DFT results

Compound & Space group & Method & Average high-frequency dielectric constant ε∞ & lab value \\
\hline
Co3InS2Sn & R-3m, no. 166 & r2SCAN & 30.37 & - \\
Pb3SnTe4 & P4/mmm, no. 123 & r²SCAN+rVV10 and r²SCAN & 28.24 & Sn0.25Pb0.75Te (alloy, Fm-3m): electronic permittivity 38 (film, 300 K, infrared reflectivity) \\